## orthorhombic Zr5Ga2Si2 (Cmce)
r²SCAN results
interband ε2 at 3 eV: 15
interband ε2 at 5 eV: 8.9

## cubic Cd4TeSe3 (P-43m), In_Cd defect
HSE06 results
remark: further charges may be stable
E(+/0) - E_VBM: 1.41 eV
E_CBM - E(+/0): 0.01 eV

## Ti5NbAl4 (P4/mmm)
r²SCAN results
N(EF): 0.61 per eV per atom

## tetragonal Sr2Ir4SnSb3 (P-4m2)
r²SCAN results
volume-normalised absorption cross-section of a small spherical particle in water over 400–700 nm: 24 μm²/μm³
volume-normalised absorption cross-section of a small spherical particle in water over 700–1350 nm: 6.2 μm²/μm³

## orthorhombic RhPtB (Pmn2_1)
r²SCAN results
formation energy: -0.34 eV per atom

## orthorhombic Ag2FeSnSe4 (Pmn2_1)
r2SCAN+rVV10 results
Ag root mean square displacement (1D RMSD) at 0 K: 0.056 Å
Fe root mean square displacement (1D RMSD) at 0 K: 0.051 Å
Sn root mean square displacement (1D RMSD) at 0 K: 0.042 Å
Se root mean square displacement (1D RMSD) at 0 K: 0.048 Å

## cubic CrCo3S4 (P-43m), +1% biaxial strain in the (001) plane
PBEsol results
remark: doubtful: the average over energy may be far from the value at the Fermi level itself, and can even change the other way
D(E) averaged from about 0.2 eV below to about 0.2 eV above EF: 0.873 states/eV per atom

## rhombohedral W2NiAl3 (R-3m)
CHGNet 0.3.0 (machine-learned potential) results
remark: without LO-TO splitting
highest optical phonon frequency at Γ: 469 cm⁻¹

## orthorhombic CrNiRhPt (Pmmm)
r²SCAN results
stiffness coefficient c11: 317 GPa
stiffness coefficient c12: 152 GPa
stiffness coefficient c13: 166 GPa
stiffness coefficient c22: 323 GPa
stiffness coefficient c23: 148 GPa
stiffness coefficient c33: 335 GPa

## TaCu (Pm-3m)
HSE06 results
D(E) averaged from about 0.2 eV below to about 0.2 eV above EF: 0.209 states/eV per atom

## orthorhombic Ag2HgSnS2Te2 (Fmm2)
LDA results
volume: 27.5 A^3/atom

## 1T-PdS2 (P-3m1)
LDA results
formation energy: -0.41 eV per atom
measured: PdS2 (Pbca): formation enthalpy = -78.21 kJ/mol (298 K, experimental value quoted from the compilation of Kubaschewski et al.)

## orthorhombic TaCoGe (Pnma)
r2SCAN + SOC results
remark: The undoped crystal's own electrons and holes change the coefficient by 10 μV/K or more up to 10²¹ per cm³ at 300 K, up to 10²¹ at 600 K and up to 10²¹ at 900 K, and the second set's often at heavier doping and lower temperature too. Those values, of which some even have their sign reversed, hang on the overlap, and on giving electrons and holes the same relaxation time. HSE06 gives these bands no gap
undoped conductivity σ along lattice vector c divided by scattering time τ at room temperature: 21 ×10¹⁸ per Ω m s
undoped conductivity σ along lattice vector c divided by scattering time τ at 600 K: 27 ×10¹⁸ per Ω m s
undoped conductivity σ along lattice vector c divided by scattering time τ at 900 K: 34 ×10¹⁸ per Ω m s

## monoclinic Y3VO5(OH)3 (P2_1/m)
r2SCAN+U results
stiffness coefficient c44: 56.1 GPa
stiffness coefficient c55: 62.5 GPa
stiffness coefficient c66: 43.6 GPa
stiffness coefficient c15: -1.0 GPa
stiffness coefficient c25: 1.2 GPa
stiffness coefficient c35: 2.1 GPa

## tetragonal PdAgSn4 (P4/mmm)
PBEsol results
volume: 23.5 A^3/atom

## trigonal Pu3TeCl7 (P3m1)
r2SCAN+rVV10 results
EFG tensor eigenvalue Vzz for Te: 4.51 ×10²¹ V/m²
EFG asymmetry parameter η at the Te site: 0.00

## LaSc2MgPt2 (P-3m1)
r²SCAN results
lanthanum 5d density of states at the Fermi energy per eV per lanthanum atom: 1.28
lanthanum 4f density of states at the Fermi energy per eV per lanthanum atom: 0.090
scandium 3d density of states at the Fermi energy per eV per scandium atom: 0.86
platinum 5d density of states at the Fermi energy per eV per platinum atom: 0.12

## Y4AuZn2Al (R-3m)
PBEsol results
lowest ω_opt(Γ) (< 0 if imaginary): 59.11 cm⁻¹
phonon-limited basal-plane resistivity at room temperature: 56.66 μΩ cm
c-axis electron-phonon resistivity at room temperature: 70.48 μΩ cm
dimensionless electron–phonon coupling λel-ph: 0.557
electron mean free path λ (300 K): 3.266 nm

## spinel ZnGa2O4, at 300 K
r²SCAN results
frequency ω at which the normalized cumulative κL reaches 50%: 59 cm⁻¹
frequency ω at which the normalized cumulative κL reaches 90%: 149 cm⁻¹

## MgBe3S2Te2 (Amm2)
HSE06 results
volume: 20.2 A^3/atom

## scheelite-type YVO4 (I4_1/a)
HSE06 results
formation energy: -3.16 eV per atom

## orthorhombic Sr2WO5 (Pnma)
r²SCAN results
shear elastic modulus: 57.8 GPa
Young modulus: 146 GPa
Poisson's coefficient ν: 0.26
density: 6.66 g cm⁻³
inverse volume compressibility: 102 GPa
elastic anisotropy index Aᵁ: 0.16

## tetragonal Hf4FeCo(101) (I422), Hf-terminated, with Co beneath
r²SCAN results
workfunction: 3.91 eV

## cubic Mg4P6N12Se (I-43m), electrons in the conduction band
HSE06 + SOC results
maximum power factor divided by relaxation time at 900 K with a Seebeck coefficient magnitude of at least 100 μV/K: 13 ×10¹⁰ W/(m K² s)